{"compound": "NbS2Te2W", "space_group": "Cm", "system": "sheet, 1 layer", "method": "rVV10", "remark": "doubtful", "E_vac − EF [eV]": 5.05}
{"compound": "YPd3S4", "space_group": "Pm-3n", "system": "(111) surface, ending in half a plane of Y over Pd3S4", "method": "DFT-r2SCAN", "E_vac − EF [eV]": 4.70}
{"compound": "LaOSn", "space_group": "P4/nmm", "method": "DFT-r2SCAN", "B0 [GPa]": 67}
{"compound": "AtCs3O", "space_group": "P63/mmc", "method": "r²SCAN+rVV10", "electron effective mass m* [m0]": 0.32}
{"compound": "NaO2Tl", "space_group": "R-3m", "method": "DFT-HSE06", "electronic contribution to the dielectric constant": 4.33, "refractive index (RI)": 2.08, "optical anisotropy Δn": 0.374, "normal-incidence reflectance below the band gap": 0.123, "electronic polarizability [Å³ per formula unit]": 6.75}
{"compound": "AlPd6Y", "space_group": "P4/mmm", "system": "neutral Y vacancy defect (Vac_Y), 32-atom cell, from the pure elements", "method": "DFT-HSE06", "remark": "doubtful: it includes the strain energy of another functional's geometry", "defect formation enthalpy ΔHf [eV]": 5.81}
{"compound": "Sn4SSeTe2", "space_group": "R-3m", "system": "on the lattice of Pb4SSeTe2", "method": "PET-MAD-S 1.6 (machine-learned potential)", "softest optical mode frequency at q = 0 (negative if unstable) [cm⁻¹]": -82.03}
{"compound": "Tl(0001) on Hf-ended SrHfO3(010) (orthorhombic perovskite structure)", "method": "r²SCAN+rVV10", "remark": "this method failed a lab check: a work of adhesion's change between two substrates", "interfacial cleavage energy [J/m^2]": 0.640, "metal–substrate work of adhesion Wa (not exceeding 2σ_metal) [J/m^2]": 0.638, "contact angle [°]": 68.9}
{"compound": "CaTiO3(100) on a Ca2Si(011) substrate", "method": "r²SCAN+rVV10", "work of separation (WoS) [J/m^2]": 1.20, "shortest nearest-neighbour distance across the interface [Å]": 2.21, "interfacial dipole [eV]": 1.28}
{"compound": "Cd2SiO4", "space_group": "Fddd", "system": "no spin", "method": "DFT-r2SCAN", "formation energy [eV/atom]": -2.07}
{"compound": "Ge3As2Te6", "space_group": "R-3m", "method": "r²SCAN+D4", "exfoliation energy per unit area [meV/Å^2]": 17.0}
{"compound": "GaAl3N4", "space_group": "P-43m", "system": "at 600 K", "method": "DFT-r2SCAN", "upper cut-off frequency enclosing 50% of the integrated spectral thermal conductivity κ(ω) for 100 nm grains [cm⁻¹]": 195, "upper cut-off frequency enclosing 90% of the integrated spectral thermal conductivity κ(ω) for 100 nm grains [cm⁻¹]": 407}
{"compound": "Al5As3N2", "space_group": "R3m", "system": "at 3 GPa", "method": "DFT-PBEsol", "softest optical mode frequency at q = 0 (negative if unstable) [cm⁻¹]": 39.04}
{"compound": "Rb2TiCl2F4", "space_group": "C2/m", "method": "DFT-HSE06", "computed bandgap [eV]": 4.91}
{"compound": "Ag4La5Sc", "space_group": "P4/mmm", "method": "DFT-r2SCAN", "remark": "metallic, and in good metals electrons carry most of the heat", "bulk modulus divided by modulus of rigidity": 2.72, "P-wave velocity VP [km/s]": 3.31, "vt [km/s]": 1.64, "average acoustic velocity [km/s]": 1.84, "Debye temperature (ΘD) [K]": 180, "theoretical minimum κL [W m⁻¹ K⁻¹]": 0.39}
{"compound": "Co6MnTi5", "space_group": "Cmmm", "method": "DFT-r2SCAN", "magnetization [T]": 0.64, "spin polarisation at the Fermi level [%]": 68}
{"compound": "O8RbTlW2", "space_group": "P-3m1", "method": "r²SCAN shifted to the HSE06 gap", "lowest photon energy with direct absorption coefficient α_dir ≥ 1 μm⁻¹ [eV]": 5.07, "computed absorption onset energy minus bandgap [eV]": 0.23, "lowest photon energy with direct absorption coefficient α_dir ≥ 10 μm⁻¹ [eV]": 5.64, "α_direct at λ = 589 nm [per μm]": 0.00, "limiting efficiency of a 0.5-micrometre-thick solar cell based on the direct absorption spectrum [%]": 0.0}
{"compound": "La2PdCu", "space_group": "P4/mmm", "method": "r²SCAN+rVV10", "remark": "doubtful: it includes the strain energy of another functional's geometry", "formation energy [eV/atom]": -0.43}
{"compound": "Pt2RhSi", "space_group": "C2/m", "method": "DFT-r2SCAN", "density of states at the Fermi level [per eV per atom]": 0.74}
{"compound": "Al0.6875Ga0.3125P/In0.0625Al0.875Ga0.0625As on GaAs(001)", "method": "HSE06 + SOC", "CBM of In0.0625Al0.875Ga0.0625As relative to Al0.6875Ga0.3125P [eV]": 0.337, "VBM of Al0.6875Ga0.3125P relative to In0.0625Al0.875Ga0.0625As [eV]": -0.259, "computed bandgap of Al0.6875Ga0.3125P [eV]": 1.838, "computed bandgap of In0.0625Al0.875Ga0.0625As [eV]": 1.917}
{"compound": "C11H11NO6", "space_group": "P-1", "method": "r²SCAN+rVV10", "hull distance [meV/atom]": 287, "cohesive energy per atom [eV/atom]": 4.94, "crystallographic density Dx [g/cc]": 1.59}
{"compound": "ZrNbW", "space_group": "Imma", "system": "on the lattice of ZrVW", "method": "DFT-r2SCAN", "⟨dNN⟩ [Å]": 2.790, "mean distance between the niobium site and the 6 closest atoms [Å]": 2.651}
{"compound": "GeSbZr", "space_group": "P4/nmm", "method": "DFT-r2SCAN", "ΔSC [meV]": 0.023, "λL [nm]": 52, "coherence length ξ [nm]": 4800, "phonon-enhanced Sommerfeld coefficient [mJ/(K² mol of formula units)]": 3.0, "density of states at the Fermi level for both spins [per eV per atom]": 0.32, "free-carrier plasma frequency [eV]": 4.5}
{"compound": "CaMn2O10P2", "space_group": "Fddd", "method": "r²SCAN+U", "splitting between the top valence band and the next same-spin band [eV]": 0.20}
{"compound": "NiGaAl", "space_group": "F-43m", "method": "DFT-r2SCAN", "atomic volume [A^3/atom]": 14.8}
{"compound": "AgMg2Pt", "space_group": "Fm-3m", "method": "DFT-r2SCAN", "formation energy [eV/atom]": -0.59}
{"compound": "OSZn2", "space_group": "Pna21", "method": "the study of doping limits (r²SCAN, against HSE06's band edges)", "EF − EV at the p-type doping limit [eV]": 0.52, "E_CBM − E_pin for n-type doping [eV]": -0.75}
{"compound": "lithium hexatitanate", "space_group": "C2/m", "method": "DFT-r2SCAN", "F_vib(50 K) [meV/atom]": 73, "F_vib(100 K) [meV/atom]": 72, "F_vib(200 K) [meV/atom]": 65, "F_vib(298 K) [meV/atom]": 52, "F_vib(600 K) [meV/atom]": -25, "F_vib(1000 K) [meV/atom]": -182}
{"compound": "beta-GaSe", "space_group": "P63/mmc", "system": "+2% uniaxial strain along [11-20], other dimensions held", "method": "SCAN0", "computed bandgap [eV]": 2.56, "experimental value": "unstrained GaSe (P63/mmc): band gap 2.0 eV"}
{"compound": "LiO5V2", "space_group": "Pmn21", "method": "r²SCAN+U and HSE06", "electronic contribution to the dielectric constant": 4.11, "vibrational part of the static dielectric constant": 7.63, "refractive index (RI)": 2.03, "optical anisotropy Δn": 0.356, "normal-incidence reflectance below the band gap": 0.115, "electronic polarizability [Å³ per formula unit]": 11.5}
{"compound": "LaAuGa2", "space_group": "Cmcm", "method": "DFT-r2SCAN", "atomic volume [A^3/atom]": 21.0}
{"compound": "α-PbO2-type tin dioxide", "space_group": "Pbcn", "system": "Lu substituting for Sn (Lu_Sn), 1 in 8", "method": "SevenNet-l3i5 (machine-learned potential)", "ΔE_sub [eV]": -3.53}